DFT results

WO3 [R-3c]
functional: r2SCAN
electronic band gap at the r2SCAN level without SOC: 1.35 eV
experiment: WO3 (P21/c): band gap 2.7 eV (n-type)

MgMn2Se3 [P63/mcm]
functional: r2SCAN
maximum local moment m_max: 4.37 μ_B
magnetic polarization J: 0.00 T
energetic preference for ferromagnetism over the lowest-lying alternative ordering: -121 meV per magnetic atom

cubic K2GeF6
functional: SevenNet-l3i5 (machine-learned potential)
average volume per atom: 16.3 Å³/atom
experiment: K2GeF6 (P-3m1): volume 14.13 Å³/atom (diffraction)

VMnFe [P3m1]
functional: r2SCAN
mean ε2 over 800–2500 nm (interband only, no Drude term): 37

Mo2HfO8 [P-3m1, trigonal], hole carriers
functional: r²SCAN+SOC
Seebeck coefficient α for a doping density of 1e+18/cm³ at 900 K: 894 uV/K
Seebeck coefficient α for a doping density of 1e+19/cm³ at 900 K: 696 uV/K
Seebeck coefficient α for a doping density of 1e+20/cm³ at 900 K: 498 uV/K
Seebeck coefficient α for a doping density of 1e+21/cm³ at 900 K: 300 uV/K

AgCuPd6Ca8 [Fmm2, orthorhombic], -4.5% biaxial strain in the (100) plane, other dimensions held
functional: PBEsol
density of states N(E) averaged over approximately EF ± 0.4 eV: 0.376 states/eV per atom
energy relative to the unstrained structure: 42.21 meV per atom
average in-plane stress (tensile positive): -7.074 GPa

Cd2TeS [I-42d, tetragonal]
functional: r²SCAN+rVV10
in-plane electron effective mass m*ab: 0.13 m0
c-axis electron effective mass: 0.12 m0

Ga2Y [P6/mmm, hexagonal]
functional: r2SCAN
C_abs/V of a small sphere in water (400–700 nm): 14 μm²/μm³
C_abs/V of a small sphere in water (700–1350 nm): 6.9 μm²/μm³

NiTi3 [Pm-3n, cubic]
functional: r2SCAN
unscreened Drude plasma energy: 2.55 eV
position of the lowest plasmon resonance: 16.16 eV
quasi-static Q_LSPR (−ε1/ε2) at 633 nm: 0.36
solar absorptance of an opaque sample: 36 %
T_vis of a 10 nm film: 20 %
mean ε2 over 800–2500 nm (interband only, no Drude term): 58

Sn3Pd [Cmce, orthorhombic], neutral tin vacancy defect, site 8f at 0 0.16 0.34, Sn-rich
functional: r2SCAN
formation energy of the unrelaxed defect: 1.01 eV
change in total magnetic moment: 0.0 μ_B

Eu2As6O11 [P1, triclinic]
functional: r2SCAN
E above hull: 46 meV per atom
cohesive energy (E_coh): 4.53 eV per atom
volumetric mass density: 5.23 g/cm³

CoHfScSi2 [C2/m, monoclinic]
functional: r2SCAN
Curie–Weiss temperature: 113 K